DFT results

compound	symmetry	system	method	result	experiment
Ra2BrCl3	P-4m2	-	r2SCAN+rVV10	mean Ra Bader volume 31.0 Å³; mean Br Bader volume 39.2 Å³; mean Cl Bader volume 34.6 Å³	-
Mn8Ru	I4/mmm	-	r²SCAN	ratio of absorption cross-section to particle volume for a small sphere suspended in water at wavelengths of 400 to 700 nm 11 μm²/μm³; ratio of absorption cross-section to particle volume for a small sphere suspended in water at wavelengths of 700 to 1350 nm 3.8 μm²/μm³	-
InSb	P6_3/mmc	-	GGA-PBEsol	density of states within about 0.2 eV of the Fermi energy 0.541 states/eV per atom; ⟨vF⟩ 8.023 10⁵ m/s	-
α-Cu2V2O7	-	-	r²SCAN	atomic volume 13 Å^3/atom	volume = 12.67 Å³/atom (diffraction)
LiZnAcF6	P312	-	r2SCAN shifted to the HSE06 gap	refractive index in the long-wavelength limit 1.48; ε_inf 2.20; real refractive index (589 nm) 1.49; Δn(λ → ∞) 0.007; Δn(589 nm) 0.007; Abbe number (νd) 100	-
Mg2Co2Sn	P4/mbm	-	SevenNet-l3i5 (machine-learned potential)	atomic volume 16 Å^3/atom	-
Y15Si9C	P63mc	-	r²SCAN	net magnetization 0.0 μ_B/atom	-
Cs2ZnCrS4	Fddd	-	r2SCAN+rVV10	computed smallest direct band-gap energy Eg,dir 1.35 eV	-
monoclinic NiP2	-	at 600 K	r²SCAN	median MFP of heat-carrying phonons 47 nm; median speed of heat-carrying phonons 4.0 km s⁻¹; median heat-carrier lifetime 11 ps	-
Hf2CSe	P63/mmc	+2.4% biaxial strain in the (0001) plane	MGGAC	density of states within about 0.2 eV of the Fermi energy 0.173 states/eV per atom	-
Nb0.048Sn0.952Se2	P-3m1	random alloy	r2SCAN+rVV10	formation enthalpy -0.5 eV atom⁻¹	-
Hf2ZrSnSe8	C2/m	-	vdW-DF-cx	computed bandgap 0.0 eV	-